First-principles data

Within PBE0, rock salt baria (Fm-3m, No. 225) is found to have a computed least direct gap of 4.03 eV, a density of 6.02 g/cm³ and an energy above competing phases of -509 meV/atom. In experiments on it, the smallest direct gap is 3.98 eV (NaCl type, single crystal, 2 K, direct gap at X point) and the density is 5.992 g/cm³ (rock salt, 298 K, X-ray density).
Within r²SCAN, Ba2Pt(OH)8 (Pbca, No. 61) is found to have a computed least direct gap of 2.96 eV and a computed band gap with spin-orbit coupling of 2.93 eV.
CaZn2N2 (P-3m1) was studied in HSE06+D3, where its computed least direct gap equals 2.08 eV. When CaZn2N2 (P-3m1) is measured, the band gap is 1.9 eV (crystalline CaZn2N2, powder, 300 K, optical absorption).
Within HSE06, WMoSe3S (P-6m2, No. 187) is found to have a computed least direct gap of 1.10 eV, a computed band gap with spin-orbit coupling of 0.80 eV and a computed least direct gap with spin-orbit coupling of 0.80 eV.
Within HSE06, TlAg2UCl8 (P-1, No. 2) is found to have a computed least direct gap of 1.61 eV.
magnesiochromite (magnesium chromite) was studied in HSE06+D3, where its computed least direct gap equals 4.79 eV. In experiments on MgCr2O4 (Fd-3m), the band gap is 3.1 eV (nanostructure).
Within HSE06, Pb5Al3F19 (I4cm, No. 108) is found to have a computed least direct gap of 6.68 eV, a computed band gap with spin-orbit coupling of 6.03 eV and a computed least direct gap with spin-orbit coupling of 6.08 eV.
RbKNaAlH2F4 (P4_2/mmc, No. 131) was studied in HSE06, where its computed least direct gap equals 7.28 eV and its computed band gap with spin-orbit coupling equals 7.20 eV.
Within HSE06, H8Si9C4O15F6 (P1) is found to have a computed least direct gap of 5.48 eV.
Within HSE06, Ca4SbAsO (I4mm, No. 107) is found to have a computed least direct gap of 2.05 eV, a computed band gap with spin-orbit coupling of 1.67 eV and a computed least direct gap with spin-orbit coupling of 1.89 eV.
Within r2SCAN+rVV10, C24H30Cd2N2O10 (P-1, No. 2) is found to have a computed least direct gap of 4.35 eV.
Within HSE06, C13H22O (P2_1, No. 4) is found to have a computed least direct gap of 5.34 eV and a computed band gap with spin-orbit coupling of 5.34 eV.
Rb3BP2 (C2/c, No. 15) was studied in HSE06, where its computed least direct gap equals 2.57 eV.
K3AlTe3 (P2_1/c, No. 14) was studied in HSE06, where its computed least direct gap equals 3.30 eV and its computed band gap with spin-orbit coupling equals 3.08 eV.
Within HSE06, C11H17Cl3O4 (P2_1, No. 4) is found to have a computed least direct gap of 5.81 eV and a computed band gap with spin-orbit coupling of 5.72 eV.
Within HSE06, pyrochlore Lu2Mn2O7 is found to have a computed least direct gap of 2.80 eV.
Within HSE06, LiCaPO4 (lithium calcium orthophosphate) (I-4, No. 82) is found to have a computed least direct gap of 8.20 eV.
MgIn2O4 (magnesium indate) (Imma, No. 74) was studied in HSE06, where its computed least direct gap equals 2.97 eV and its computed band gap with spin-orbit coupling equals 2.97 eV.
Within HSE06, La3SnO6 (R-3, No. 148) is found to have a computed least direct gap of 3.42 eV, a computed band gap with spin-orbit coupling of 3.29 eV and a computed least direct gap with spin-orbit coupling of 3.41 eV.
Mg8Ni3O12 (P3_112, No. 151) was studied in r2SCAN+U, where its computed least direct gap equals 0.68 eV.
Ti2SnO5 (Pbam) was studied in HSE06, where its computed least direct gap equals 2.22 eV.
Within r2SCAN+U, Cu3MgO4 (P-43n, No. 218) is found to have a computed least direct gap of 1.50 eV.
Y2CuB4O10 (P2_1/c, No. 14) was studied in r²SCAN, where its computed least direct gap equals 1.42 eV.
NaAmPO4 (P3m1, No. 156) was studied in HSE06, where its computed least direct gap equals 1.68 eV.
Within HSE06, Am2Ge2O7 (Fd-3m, No. 227) is found to have a computed least direct gap of 2.07 eV.
Within HSE06, BiAsO3 (P-1, No. 2) is found to have a computed least direct gap of 3.51 eV and a computed band gap with spin-orbit coupling of 3.22 eV.
Mg2Sc3CrS8 (R-3m, No. 166) was studied in HSE06, where its computed least direct gap equals 2.79 eV.
Within HSE06, Ta2Ir2InSb (I-42d, No. 122) is found to have a computed least direct gap of 1.40 eV, a computed band gap with spin-orbit coupling of 1.40 eV and a computed least direct gap with spin-orbit coupling of 1.40 eV.
Within HSE06, BaAlGe5O2N7 (P1) is found to have a computed least direct gap of 4.39 eV.
Within HSE06, La3MnAlS7 (P6_3, No. 173) is found to have a computed least direct gap of 3.11 eV.
As2TeS2 (R-3m, No. 166) was studied in HSE06, where its computed least direct gap equals 1.01 eV.
Within r2SCAN+U, NaBaFe3O6 (Ia-3, No. 206) is found to have a computed least direct gap of 2.39 eV.